Simulation summary

tetragonal YPrO₂Te [P4/nmm]
functional: r2SCAN
formation energy from the elements: -3.2 eV/atom

orthorhombic PtMn₃O₆ [Cmmm]
functional: r2SCAN+U
calculated density: 7.16 g/cm3
decomposition energy (negative if stable): 28 meV per atom
total density of states (TDOS) at E_F: 0.19 per eV per atom

monoclinic TaMn₂As₂F₃ [Cm]
functional: r2SCAN+rVV10
maximum on-site magnetic moment: 3.77 μ_B
magnetisation μ_0M: 0.00 T
energy change from FM to the most stable non-FM ordering: -383.2 meV per magnetic atom

Sc2SiCl2 [P-3m1]
functional: r2SCAN+rVV10
calculated density: 2.84 g/cm3
decomposition energy (negative if stable): 30 meV per atom
atomisation energy per atom: 4.89 eV/atom
total density of states (TDOS) at E_F: 0.25 per eV per atom

rhombohedral BeMnB₂O₆ [R3̄]
functional: r2SCAN+U
remark: the magnetic order is undecided
maximum on-site magnetic moment: 2.66 μ_B
magnetisation μ_0M: 0.46 T
energy change from FM to the most stable non-FM ordering: 0.0 meV per magnetic atom

trigonal ZrHfCN [P3m1]
functional: PW91
formation energy from the elements: -1.2 eV/atom

trigonal Al₂CaSi₂ [P3̄m1], keeping the SrAl₂Si₂ lattice
functional: vdW-DF-C09
density of states within about 0.2 eV of the Fermi energy: 0.120 states/eV per atom

BAsO3 [R3]
functional: r2SCAN
magnetic moment per atom: 0.0 μ_B/atom

trigonal Zn₂MgO₃ [P3m1], +0.5% [0001] uniaxial strain
functional: rigid-ion Morse (force field)
V/N: 12 Å³ per atom

FeNbSe4 [Cm], sheet, 1 layer
functional: LDA
remark: doubtful: it includes the strain energy of another functional's geometry
cleaving energy: 0.2 J/m²

orthorhombic FeKF₄ [Cmcm]
functional: r2SCAN+U
formation energy from the elements: -2.8 eV/atom

hexagonal Ga₄YCe [P6/mmm]
functional: r2SCAN
remark: the magnetic order is undecided
maximum on-site magnetic moment: 0.92 μ_B
magnitude of the spin polarization at the Fermi level: 56 %

B2NP [P-4m2]
functional: LDA
harmonic average of the effective mass of holes over crystal directions: 0.245 m_e
arithmetic mean of the Voigt and Reuss shear moduli: 222.7 GPa
isotropic Young's modulus in the Voigt–Reuss–Hill (VRH) scheme: 511.1 GPa
c11: 537.1 GPa
c12: 43.02 GPa

orthorhombic BiRa₃O₃Br₃ [Pnma]
functional: HSE06
calculated min. direct gap: 5.03 eV

tetragonal PdFeLi₂O₄ [I4̄m2]
functional: r2SCAN
calculated density: 5.40 g/cm3
decomposition energy (negative if stable): 75 meV per atom
atomisation energy per atom: 4.42 eV/atom
total density of states (TDOS) at E_F: 0.09 per eV per atom

BN [F-43m], at 2 GPa
functional: GW (G₀W₀@PBE)
calculated direct band gap: 11.07 eV
measured: BN (hexagonal (layered), P63/mmc): smallest direct gap = 6.42 eV (film, 300 K, photocurrent excitation spectroscopy)

trigonal PbB₂O₃F₂ [P31m]
functional: r2SCAN
rigidity modulus: 58 GPa
Young's modulus: 139 GPa

tetragonal Pd₄Sb [I4/m]
functional: r2SCAN
magnetic moment per atom: 0.0 μ_B/atom

orthorhombic Rh₄LuLi₃ [Cmmm]
functional: r2SCAN
formation energy from the elements: -0.2 eV/atom

trigonal RhTeCl [P3̄m1]
functional: HSE06
calculated bandgap: 1.4 eV
measured: RhTeCl (Cm): band gap = 0.7 eV (295 K, transmission EELS onset)

wurtzite AlN [P6₃mc], -1.5% [112̄0] uniaxial strain
functional: PBEsol on HSE06 bands + SOC
μ_n (directional avg., T = 300 K): 808.6 cm²/(V s)
electron mobility along the stress direction at 300 K: 903.8 cm²/(V s)
average electron mobility perpendicular to the stress at 300 K: 761.1 cm²/(V s)
directionally averaged hole mobility at 300 K: 56.34 cm²/(V s)
longitudinal hole mobility μ_h (along the stress, T = 300 K): 22.05 cm²/(V s)
average hole mobility perpendicular to the stress at 300 K: 73.49 cm²/(V s)
measured: unstrained AlN (P63mc): electron mobility = 426 cm²/(V s); unstrained AlN (wurtzite, P63mc): hole mobility = 14 cm²/(V s) (300 K, intrinsic)

hexagonal OsWB₄ [P6̄m2]
functional: r2SCAN
rigidity modulus: 247 GPa
Young's modulus: 594 GPa

rhombohedral NbW₄ [R3̄m]
functional: PET-OMAD-S (machine-learned potential)
wavenumber of the lowest-lying optical phonon at the Brillouin zone centre (negative if imaginary): 153.3 cm⁻¹

rhombohedral RhCuSe₂ [R3m]
functional: r2SCAN
B_0: 102 GPa

tetragonal Ir₂KP₂ [I4/mmm], (001) face, alternative termination
functional: r2SCAN
specific surface energy: 0.6 J/m²

orthorhombic Al₂InAs₃ [Imm2]
functional: PBEsol
remark: without LO-TO splitting
maximum zone-center phonon frequency (no LO-TO splitting): 351 cm⁻¹

wurtzite CdSe [P63mc]
functional: PBEsol
arithmetic mean of the Voigt and Reuss shear moduli: 14.84 GPa
isotropic Young's modulus in the Voigt–Reuss–Hill (VRH) scheme: 40.66 GPa
c11: 72.74 GPa
c12: 44.43 GPa
c13: 37.71 GPa
measured: shear modulus = 15.3 GPa, Young's modulus = 42.17 GPa (polycrystal, 295 K, from pulse-echo speeds of sound), C11 = 74.1 GPa (hexagonal, single crystal, 298 K), C12 = 45.2 GPa (hexagonal, point group 6mm, single crystal), C13 = 39.3 GPa (hexagonal, point group 6mm, single crystal)

monoclinic BiLu₂CsSe₆ [Cm]
functional: HSE06+D3
formation energy from the elements: -1.4 eV/atom

hexagonal PtCo₇ [P6̄m2]
functional: PBE
magnetic moment per atom: 1.5 μ_B/atom

tetragonal Pt₄K₂Si [I4̄m2]
functional: r2SCAN
calculated density: 8.63 g/cm3
atomisation energy per atom: 4.47 eV/atom
total density of states (TDOS) at E_F: 0.24 per eV per atom

rhombohedral SnSiO₃ [R3̄]
functional: PBEsol
wavenumber of the lowest-lying optical phonon at the Brillouin zone centre (negative if imaginary): 119.0 cm⁻¹
relative permittivity ε_r (electronic contribution, averaged over directions): 4.611
directionally averaged long-wavelength refractive index: 2.147
linear birefringence (e-ray index minus o-ray index): 0.008

trigonal AlGaP₂ [P3m1], (112̄0) face, 5.8 Å thick layer
functional: r2SCAN
surface electron affinity χ: 4.5 eV